compound & space group & case & functional & remark & result & experimental value \\
\hline
Al3InP4 & I-42m & - & LDA & doubtful & mean electron effective mass 0.35 m_e & - \\
chalcopyrite Ga2PAs & I-42d & - & GFN1-xTB (tight binding) & - & volume 23.2 Å³/atom & - \\
CaFe2P2 & I4/mmm & - & PBE & - & net magnetic moment 0.00 μB/atom & - \\
NaGaS2O8 & C2/m & - & r2SCAN & - & theoretical band gap 5.31 eV & - \\
Cu2LiSi & Fm-3m & compare: elements & PBEsol & - & volume in PBEsol 11.45 Å³ per atom; formation energy in PBEsol -0.252 eV per atom & volume = 12.04 Å³/atom (diffraction) \\
Si3Cl4F4 & P1 & - & G0W0 from r²SCAN, before the exciton & - & theoretical band gap by G0W0, before the exciton 4.25 eV & - \\
LuSbTe & P4/nmm & - & r²SCAN+rVV10 & - & density 8.79 g/cm³; energy above competing phases 6 meV/atom; cohesive energy 4.43 eV/atom; states at Fermi level 0.16 per eV per atom & - \\
MoWS4 & C2/m & 2D sheet, 4 ML & MACE-MPA-0+D3(BJ) (machine-learned potential) & - & cleavage energy 0.52 J/m2 & - \\